First-principles data

1. Janus SnSSe, (0001) plane strained biaxially by +3%, remaining dimensions unchanged: hybrid DFT (HSE06) calculated E_gap 1.41 eV; vs measured: SnSSe (alloy, P-3m1): band gap = 1.59 eV (nanostructure, diffuse reflectance)